Calculated properties

HSE predicts that orthorhombic BiIn₂IrO₈ (Cmmm) has a theoretical direct band gap of 1.92 eV.
LDA gives hexagonal RbKLiP (P6₃mc) (remark: doubtful: it relaxed to a cell whose proportions differ from the given one's by over 8%) a cell volume per atom of 27 Å³/atom.
r²SCAN+rVV10 predicts that the TmAu(111) [Pm-3m]/LuPO₄(110) [I4₁/amd] interface has a minimum atom–atom distance between film and substrate of 2.17 angstrom and an interface dipole (ID) of 0.14 eV.
RPBE predicts that CeSn3 (Pm-3m) has a formation energy per atom of -0.5 eV/atom. In the lab, it shows a formation enthalpy of -234.4 kJ/mol (powder, direct calorimetry).
r²SCAN predicts that tetragonal AgAu₄Zn₂ (I4/mmm) has a resistivity–mean free path product along the worst axis of 14.9 ×10⁻¹⁶ Ω m².
r²SCAN predicts that TaNi6Ga (P4/mmm) has a nearest-neighbour Ni–Ga distance of 2.51 angstrom, a smallest nickel–nickel separation d_min of 2.51 angstrom and a nearest-neighbour Ta–Ni distance of 2.54 angstrom.
r²SCAN gives La2PdAg (P21/m) a La 5d projected DOS at the Fermi level (states/eV per La atom) of 1.24, a La 4f projected DOS at the Fermi level (states/eV per La atom) of 0.12, a Pd 4d projected DOS at the Fermi level (states/eV per Pd atom) of 0.13 and an Ag 4d projected DOS at the Fermi level (states/eV per Ag atom) of 0.043.
DD-RSH-CAM predicts that SeO2Cl2 (Fdd2) (at 8 GPa) has a theoretical minimum vertical band gap of 5.061 eV.